First-principles data

crystal; symmetry; case; theory; average volume per atom [Å^3/atom]; observed
orthorhombic Bi2O8SbY; Cmmm, #65; -; r²SCAN; 14.3; -
tetragonal CdNiPtZn; I-4m2, #119; -; PET-OMat-S (machine-learned potential); 15.1; -
triclinic C10H16Li4N2O10; P-1, #2; -; r2SCAN+rVV10; 8.3; volume 9.04 Å³/atom (295 K, diffraction)
trigonal O15Pb5Ta4; P-3m1, #164; -; HSE06; 13.6; -
Ni12AlGe3; P4/mmm; -; r²SCAN; 11.0; -
orthorhombic Co3NiSi6V2; Fmm2, #42; -; PBEsol; 12.8; -
monoclinic C3Ge2; C2/m, #12; -; PBEsol; 10.7; -
hexagonal CaGe4Ni6; P-6m2, #187; -; r²SCAN; 13.5; -
orthorhombic Ag5Sc6; Immm, #71; -; r²SCAN; 21.0; -
tetragonal Ba2HfS4; I4/mmm, #139; -; r2SCAN+rVV10; 27.2; -
orthorhombic Au5Ga3La; Cmcm, #63; -; r²SCAN; 20.2; -
hexagonal OSc3; P6322, #182; +0.5% biaxial strain in the (0001) plane; r²SCAN; 18.1; -
tetragonal ordered GaP0.75Sb0.25; I-42m, #121; -; MACE-MPA-0 (machine-learned potential); 22.8; -
AlBN2; Pmn21; at 8 GPa; PBEsol; 7.8; -
orthorhombic FeLa2N3; Immm, #71; -; r²SCAN; 14.9; -
La2IrPd3Ge4; P4mm; -; r²SCAN; 19.3; -
monoclinic PrRb3Se6Tm2; C2/m, #12; -; r2SCAN+rVV10; 30.4; -
monoclinic S5TeZn6; Cm, #8; -; r²SCAN; 21.0; -
tetragonal Ce2In8Pd; P4/mmm, #123; at 4 GPa; PBEsol; 22.5; -
MgHf2C; R-3m; -; PET-OMAD-S (machine-learned potential); 17.7; -
hexagonal IrNi2Pt2; P63/mmc, #194; -; r²SCAN; 13.6; -
orthorhombic GePdU; Pnma, #62; -; r²SCAN; 20.1; -
trigonal GeSSe3Sn; P3m1, #156; -; rVV10; 24.5; -
rhombohedral BaCuZn2; R3m, #160; -; MS1; 23.6; -